Computed values

| Formula | Space group | Case | experimental value | Theory | Remark | Result |
|---|---|---|---|---|---|---|
| NaZn2Ga2 | I4/mmm | - | - | r²SCAN | - | magnetization M 0.00 μ_B/atom |
| monoclinic N3S4Br | #11 | - | - | r²SCAN+rVV10 | - | ρ_calc 2.30 g cm⁻³; energy above the convex hull of competing phases 425 meV per atom; cohesive energy per atom 3.13 eV per atom |
| zinc-blende aluminum antimonide | - | -1.5% uniaxial strain along [001] | unstrained AlSb (F-43m): volume = 28.86 Å³/atom (diffraction) | SCAN | - | cell volume per atom 29.3 Å³ per atom |
| ScAu2Bi | P4/mmm | - | - | r²SCAN | - | E_f -0.42 eV per atom |
| hexagonal SnKAs | #186 | - | volume = 31.21 Å³/atom (diffraction) | PET-OMAD-S+D3(BJ) (machine-learned potential) | - | cell volume per atom 29.0 Å³ per atom |
| hexagonal GeTa3Se6 | #182 | no spin | - | r²SCAN | - | ρ_calc 8.19 g cm⁻³; cohesive energy per atom 5.04 eV per atom; N(E_F) 0.31 per eV per atom |
| alpha-aluminum fluoride | #167 | - | - | GGA-PBEsol | - | modulus of rigidity (Hill average) 62.49 GPa; E_Hill 123.9 GPa; C11 110.3 GPa; C12 -41.29 GPa; C13 28.91 GPa |
| zircon-type samarium chromate(V) | - | - | - | r²SCAN+U | - | Li intercalation capacity 98 mAh/g; average Li insertion potential 2.49 V |
| tetragonal ReW2B2 | #128 | - | - | r²SCAN | - | E_f -0.26 eV per atom |
| tetragonal scandium oxychloride | #129 | - | ScOCl (Pmmn): formation enthalpy = -957.3 kJ/mol (298 K) | r²SCAN+D4 | - | E_f -3.25 eV per atom |
| BPSe4 | I222 | - | - | rev-vdW-DF2 | - | cell volume per atom 24.8 Å³ per atom |
| K3AgBr4 | R3m | - | - | r²SCAN+rVV10 | - | max. k_t² 2.5 %; d_33,max 7.5 pC/N; e_33,max 0.20 C/m2; g_33,max 172.5 mV m/N; piezoelectric d coefficient for hydrostatic loading 11.1 pC/N; maximum shear piezoelectric coefficient 16.1 pC/N |
| orthorhombic AlSbTe | #36 | - | - | r²SCANh | - | cell volume per atom 35.4 Å³ per atom |
| orthorhombic MoWTa (1 0 0) | #42 | 6.4 Å film | - | r²SCAN | doubtful: it includes the strain energy of another functional's geometry | surface formation energy 3.78 J m-2 |
| GaBNP | P3m1 | -1.5% biaxial strain in the (0001) plane | - | PBEsol on HSE06 bands + SOC | - | μ_n (directional avg., T = 300 K) 1074 cm2/V·s; electron mobility (strain-plane average, 300 K) 897.3 cm2/V·s; μ_e,⊥(300 K) along the strain-plane normal 1428 cm2/V·s; one-third of the trace of the hole mobility tensor at 300 K 225.7 cm2/V·s; average μ_h in the strain plane at 300 K 297.9 cm2/V·s; 300 K hole mobility in the direction normal to the strained plane 81.25 cm2/V·s |
| rhombohedral Bi2Ni3S2 | #166 | - | - | r²SCAN+rVV10 | - | magnetization M 0.00 μ_B/atom |
| half-Heusler NiTiSi | - | +1.2% uniaxial strain along [001] | unstrained NiTiSi (Pnma): volume = 13.19 Å³/atom (diffraction) | GGA-PBEsol | - | cell volume per atom 14.1 Å³ per atom |
| tetragonal ZnBaPH | #129 | - | - | HSE | - | theoretical bandgap 1.17 eV |
| orthorhombic PdCs2Cl2F2 | #65 | - | - | HSE | - | theoretical bandgap 3.47 eV |
| monoclinic ordered InSe0.5S0.5 | #5 | - | - | r²SCAN+rVV10 | - | hole effective mass in the heaviest direction 11.85 m_0; separation ΔE between the top valence band and the next lower band at the hole band edge 0.46 eV; minimum energy separation to the next conduction band for states near the CBM 0.02 eV; minimum splitting between the top two valence bands near the VBM 0.24 eV; averaged effective mass of the heavier carrier type (electron or hole) 0.46 m_0; electron–hole directional contrast 20.1 |
| hexagonal CdPdBa | #194 | - | - | PBEsol with the coupling to phonons | - | Sommerfeld coefficient 3.60 mJ/(mol K²) |
| KZn2Sb2 | I4/mmm | - | - | r²SCAN+rVV10 | - | ρ_calc 5.08 g cm⁻³; cohesive energy per atom 2.29 eV per atom; N(E_F) 0.20 per eV per atom |
| TlS | Fm-3m | (100) surface | - | GGA-PBE | - | electron work function 4.82 eV |
| CsC2O2 | C2/m | - | - | r²SCAN, of the electrons alone, at long wavelengths | - | birefringence δ 0.294; index of refraction 1.665 |
| Ca3Bi2 | P-3m1 | temperature: 300 | - | Boltzmann equation in PET-OMat (on a structure that the potential relaxed and DFT didn't) | - | directionally averaged lattice contribution to the thermal conductivity at 300 K (MLFF + BTE) 1.60 W/(m·K); lattice thermal conductivity along the most conductive direction at 300 K from the Boltzmann transport equation with a machine-learned potential 1.70 W/(m·K); smallest principal value of the MLIP-based BTE lattice thermal conductivity tensor at 300 K 1.50 W/(m·K); ratio of κ_L along the most conductive direction to that along the least conductive at 300 K (Boltzmann transport, ML interatomic potential) 1.19; directionally averaged lattice thermal conductivity κ_L of the isotopically pure crystal at 300 K from the phonon BTE with an ML potential 1.60 W/(m·K); mean ratio of phonon linewidth to phonon frequency at 300 K from the Boltzmann equation with MLIP force constants 4.2 % |
| tetragonal spinel Mn2CaO4 | - | - | - | r²SCAN+U | - | largest altermagnetic splitting between spin-up and spin-down bands 0.44 eV; avg. altermagnetic splitting ΔE_avg 0.129 eV |
| hexagonal lanthanum chloride | #176 | -1.5% biaxial strain in the (0001) plane | - | PET-OMat-S (machine-learned potential) | - | E_strain 1.715 meV per atom; avg. in-plane stress (+ = tension) -0.669 GPa |
| tetragonal PdCs2Br5 | #123 | - | - | r²SCAN+rVV10 | - | magnetization M 0.00 μ_B/atom |
| monoclinic WCeO3N | #9 | - | - | r²SCAN+rVV10 | - | ρ_calc 7.73 g cm⁻³; energy above the convex hull of competing phases 61 meV per atom; cohesive energy per atom 6.88 eV per atom |
| trigonal thallium(I) oxide | #164 | - | - | r²SCAN+rVV10 | - | magnetization M 0.00 μ_B/atom |
| orthorhombic sodium bis(oxalato)borate | #63 | - | - | r²SCAN | - | ρ_calc 2.15 g cm⁻³; energy above the convex hull of competing phases 80 meV per atom; cohesive energy per atom 5.84 eV per atom |
| tetragonal AlV2 | #139 | - | - | r²SCAN | - | cell volume per atom 14.1 Å³ per atom |